Calculated properties

r2SCAN meta-GGA predicts that orthorhombic FeRh₄Ir in Pmmm, No. 47 has a log moment slope with log volume of 1.71 and a hydrostatic bulk modulus of 265 GPa.

r2SCAN+rVV10 predicts that C17H8F3N5 in P-1 has an electron effective mass of 7.30 electron masses.

r2SCAN+U predicts that triclinic CuMn₂(PO₄)₃ in P1̄, No. 2 has a highest phonon frequency of 1242 cm-1, a highest longitudinal phonon frequency at gamma of 1242 cm-1, a mean phonon frequency of 490 cm-1, a Debye temperature of the mean phonon frequency of 940 K, a widest phonon gap of 143 cm-1 and a zero point energy of 91.1 meV/atom.

r2SCAN+rVV10 predicts that tetragonal LaCoIn₅ in P4/mmm, No. 123 has a volume of 23.0 Å³ per atom.

r2SCAN meta-GGA gives hexagonal Sc₆AlSb₂ in P6̄2m, No. 189 a resistivity times mean free path along worst axis of 50.7 ×10⁻¹⁶ Ω m² and a spin polarisation of current of -24 %.

r2SCAN meta-GGA predicts that trigonal NaCeAu₂P₂ in P3̄m1, No. 164 has a states at the Fermi level of 0.068 per eV per atom.

When BaW2TeO9 (P21) is measured, the volume is 13.97 Å³/atom (293 K, diffraction). r2SCAN meta-GGA predicts that monoclinic BaW₂TeO₉ in P2₁, No. 4 has a volume of 14.1 Å³ per atom.

r2SCAN+rVV10 predicts that orthorhombic Rb₂As₂P in Fmmm, No. 69 has a nearest neighbours (As–P) of 2.28 Å and a nearest neighbours (Rb–As) of 3.52 Å.

r2SCAN meta-GGA predicts that neutral mercury on the cadmium site (site 2 of 4) in monoclinic MgCd₄HgS₆ in Cm, No. 8 (36-site supercell) has a computed widest gap near the Fermi level of 1.441 eV and a computed gap between filled and empty levels of 1.441 eV.

r2SCAN+rVV10 gives hexagonal RaCdOTe in P6₃mc, No. 186 an energy above hull of 0.0 meV/atom, a cohesive energy of 3.78 eV/atom, a density of 6.84 g/cm³ and a formation energy with spin-orbit coupling of -1.686 eV/atom.

r2SCAN meta-GGA gives orthorhombic Y₃Ir₈B₆ in Fmmm, No. 69 a unscreened plasma energy of free electrons of 2.56 eV, a least unscreened plasma energy over polarisations of 1.52 eV, a lowest plasmon of 18.30 eV, a sunlight absorbed by an opaque piece of 49 %, a daylight through a 10 nm film of 23 % and a width of hyperbolic range of 0.18 eV.

r2SCAN meta-GGA predicts that orthorhombic CaZn₃In in Cmme, No. 67 has a Young's modulus of 66.4 GPa, a Poisson ratio of 0.31, a density of 5.72 g/cm³, a hydrostatic bulk modulus of 59.1 GPa and a bulk over shear modulus of 2.35.